Computed values

Within DFT (r2SCAN), Zn2SiS4 (C2221) is found to have a volume of 20.9 Å³ per atom.
Within DFT (r2SCAN), K₂SiH₅F (I4mm, tetragonal) is found to have a field gradient Vzz (F) of 8.42 ×10²¹ V/m² and a field gradient's asymmetry (F) of 0.00.
Within DFT (r2SCAN), the SrSi/Si (110) interface, with interfacial Ir is found to have an interface energy of 0.11 J/m².
Within HSE06+D3(BJ), the vanadium telluride VTe₂ (R3m, rhombohedral) (1.5 GPa) is found to have a density of states within about 0.2 eV of the Fermi level of 0.146 states/eV per atom, a spin polarisation near the Fermi level of 80.60 % and a largest spin moment on one atom of 1.414 μB.
Within DFT (r2SCAN), the scandium hafnium titanium antimonide ScHfTi₂Sb₂ (I4mm, tetragonal) (remark: metallic, and in good metals electrons carry most of the heat) is found to have a bulk over shear modulus of 2.06, a longitudinal sound speed of 4.86 km/s, a transverse sound speed of 2.64 km/s, a mean sound speed of 2.95 km/s, a Debye temperature of 320 K and a minimum lattice thermal conductivity of 0.75 W/(m K).
Experiment gives NaZnF3 (Pnma) a volume of 11.72 Å³/atom (293 K, diffraction). NaZnF3 (R3c) was studied in B3PW91, where its volume equals 12.4 Å³ per atom.
Within r2SCAN+rVV10, SiAsS (P-1, triclinic) (temp. 600 K) is found to have a frequency below which heat is carried in 100 nm grains (50%) of 65 cm-1 and a frequency below which heat is carried in 100 nm grains (90%) of 181 cm-1.
Within DFT (r2SCAN), the Y-Fe-Ga compound YFe₂Ga (Pmma, orthorhombic) is found to have a states at the Fermi level of 0.53 per eV per atom.